Calculated properties

Within DFT (r2SCAN), NiPt2Hf (P4/mmm) is found to have an average volume per atom of 15.0 Å³ per atom.
MoUC2 (Pnma) was studied in r2SCAN, at 300 K with vibrations, where its phonon-corrected volume V at 300 K from the r2SCAN meta-GGA equals 12.78 Å³ per atom. When MoUC2 (Pnma) is measured, the volume is 12.54 Å³/atom (diffraction).
Within DFT (r2SCAN), Sc5Ge4 (Pnma) (temperature: 600 K) (remark: metallic, and in good metals electrons carry most of the heat; by PBEsol, their part is 4.6 W/(m K) at 300 K; the lattice part leaves out scattering by electrons, so may be too high) is found to have a phonon thermal conductivity along the a axis of 1.4 W m-1 K-1, a lattice thermal conductivity κl in the b direction of 1.5 W m-1 K-1 and a lattice thermal conductivity along [001] of 1.4 W m-1 K-1.
Within DFT (r2SCAN), V2HfB4 (Immm) is found to have a reflectance at 450 nm of 47 %, a reflectance at 550 nm of 51 %, a reflectance at 633 nm of 54 % and a reflectance at 650 nm of 55 %.
Within DFT (r2SCAN), Ru6Ta2B (Fm-3m) (remark: metallic, and in good metals electrons carry most of the heat) is found to have a ratio of bulk to shear moduli (K/G) of 2.03, a longitudinal speed of sound of 6.15 km s⁻¹, a transverse elastic wave velocity vt of 3.35 km s⁻¹, a mean sound velocity vm of 3.74 km s⁻¹, a Debye temp. of 466 K and a lower limit of lattice thermal conductivity of 1.3 W m-1 K-1.
Within DFT (r2SCAN), Zn4Pt2La (P4_2/mnm) is found to have a bulk modulus B0 of 113 GPa.
Within DFT (r2SCAN), KSrPO4 (Pnma) is found to have a per-atom electron population of the occupied K(3p) states of 6.0, a centre of gravity of the occupied K 3p states with respect to the top of the valence band of -11.37 eV, a per-atom electron population of the occupied P(3p) states of 1.1, a centre of gravity of the occupied P 3p states with respect to the top of the valence band of -4.56 eV, a per-atom electron population of the occupied O(2p) states of 5.1 and a centre of gravity of the occupied O 2p states with respect to the top of the valence band of -2.23 eV.
SnZn2SiN4 (Pmn2_1) was studied in r2SCAN+rVV10, where its net magnetization equals 0.00 μ_B/atom.
In4Ag2Cu (C2/m) was studied in DFT (r2SCAN), where its elastic shear modulus equals 19.2 GPa, its elastic modulus (E) equals 52.6 GPa, its Poisson coefficient equals 0.37, its ρ_calc equals 8.30 g/cm3, its bulk modulus equals 66.9 GPa and its universal elastic anisotropy index equals 0.51.
The (001) surface of Li2CaGeO4 (I-42m) (ending in half a plane of Li over 2 O, from the bulk band edges) was studied in DFT (r2SCAN), where its CBM depth below vacuum equals 0.26 eV.
Within an estimate of Ce³⁺'s light (r2SCAN+U ΔSCF and a learned potential's force constants, scaled to measurement), Sr-åkermanite (MgSr2Si2O7) is found to have an estimated photon energy of 5d → 4f emission from trivalent cerium of 3.55 eV.
Within r2SCAN with HSE06 band edges, a Cl(O) center in TiAs2O7 (C2/c) (Wyckoff site 8f, x = 0.24, y = 0.01, z = 0.92, optimal growth conditions for forming this defect) (remark: further charges may be stable) is found to have a defect formation energy with EF halfway between the VBM and CBM of 1.33 eV.
Pd8CrMo2 (C2/m) was studied in DFT (r2SCAN), where its ρλ along the worst axis equals 21.3 ×10⁻¹⁶ Ω m².
Y3C (R-3m) (at 0.5 gigapascals) was studied in DFT (PBEsol), where its average volume per atom equals 24.3 Å³ per atom.
Within r2SCAN+rVV10, ThAlCsSe4 (P2_1/m) is found to have a cesium electric field gradient (Vzz) of 4.97 ×10²¹ V/m², a cesium electric field gradient (EFG) asymmetry parameter of 0.40, a Cs quadrupolar coupling magnitude of 0.412 MHz, a highest-frequency Cs NQR line of 0.087 MHz, an aluminum electric field gradient (Vzz) of -1.09 ×10²¹ V/m² and an aluminum electric field gradient (EFG) asymmetry parameter of 0.73.
Within vdW-DF3-opt2, ZrAl2PbO6 (P-3m1) is found to have a computed minimum direct band gap of 1.403 eV.
Os2Y5O12 (C2/m) was studied in DFT (r2SCAN), where its formation energy per atom equals -2.98 eV atom⁻¹.
Al2MgBa2Sb4 (C2/m) was studied in r2SCAN+rVV10, where its convex hull distance ΔE_hull equals 61 meV/atom, its cohesive energy of the solid equals 3.50 eV atom⁻¹, its ρ_calc equals 5.04 g/cm3 and its formation energy per atom including spin-orbit coupling equals -0.732 eV atom⁻¹.
Within hybrid DFT (HSE06), ZrAgZn2 (P4/mmm) is found to have an electronic DOS in a window of about ±0.2 eV centered on the Fermi energy of 0.504 states/eV per atom.
Within SevenNet-0+D3(BJ) (machine-learned potential), CuBSeS (I2_12_12_1) (superlattice with 1/1 periodicity) is found to have an isotropic shear modulus μ (Hill approximation) of 31.45 GPa, a modulus of elasticity (Hill average) of 85.97 GPa, a maximum phonon frequency at Γ (simulation cell) of 583.1 cm^-1, a Poisson's ratio (Hill) of 0.367, a polycrystalline longitudinal elastic wave velocity vl of 5.410 km s⁻¹ and an aggregate shear-wave velocity VS of 2.482 km s⁻¹.
PdSn (P63/mmc) was studied in DFT (PBEsol) (remark: without LO-TO splitting), where its maximum zone-center phonon frequency (no LO-TO splitting) equals 223 cm^-1.
Al4Pt3Co (R3) (at 6 gigapascals) was studied in DFT-LDA, where its electronic DOS in a window of about ±0.2 eV centered on the Fermi energy equals 0.589 states/eV per atom.
I4/mmm TiAl3(001) on Cmc21 Gd3GaO6(110) was studied in r2SCAN+rVV10, where its closest atomic contact across the interface equals 1.80 Å and its interface dipole potential equals 1.75 eV.
zircon-type ScPO4 was studied in DFT (r2SCAN), where its strongest IR peak position equals 987 cm^-1, its intensity of the strongest IR band equals 2286 km/mol, its total infrared intensity equals 5813 km/mol and its highest polar longitudinal optical phonon frequency equals 1203 cm^-1.
TiLiRbTe3 (P2_1/m) was studied in r2SCAN+rVV10, where its Li quadrupolar coupling magnitude equals 0.024 MHz, its highest-frequency Li NQR line equals 0.012 MHz, its titanium electric field gradient (Vzz) equals -1.81 ×10²¹ V/m², its titanium electric field gradient (EFG) asymmetry parameter equals 0.21, its Ti quadrupolar coupling magnitude equals 10.8 MHz and its highest-frequency Ti NQR line equals 2.31 MHz.
Within r2SCAN+U+rVV10, NiICl (C2/m) is found to have an average volume per atom of 25.1 Å³ per atom.
BaMn3(P2O7)2 (P21/c) was studied in r2SCAN+U, where its μ0M equals 0.21 T.
Ta on In's site in amorphous InGaZnO4 (mean over sites, Fermi level at the valence band's top, against bcc Ta and tetragonal In) was studied in DFT (r2SCAN) (remark: the same calculation in HSE06 failed its lab check; a learned potential made the glass), where its defect formation energy (q = +2) equals -6.89 eV and its defect formation energy (q = 0) equals -2.69 eV.
Within r2SCAN+rVV10, HfMnSe4 (P2/m) is found to have an average Bader charge of Mn of 1.16 e, an average Bader charge of Hf of 2.07 e and an average Bader charge of Se of -0.81 e.
Ti3GeN (Cmcm) was studied in linear response in r2SCAN, where its EPC constant λ equals 0.33.
Within DFT (r2SCAN), CuRbC2 (P4_2/mmc) is found to have a bulk modulus B0 of 31 GPa.
Within DFT (r2SCAN), BiY6P3S2 (C2/m) is found to have an elastic shear modulus of 55.5 GPa, an elastic modulus (E) of 136 GPa, a Poisson coefficient of 0.23, a ρ_calc of 5.24 g/cm3, a bulk modulus of 83.5 GPa and a universal elastic anisotropy index of 0.56.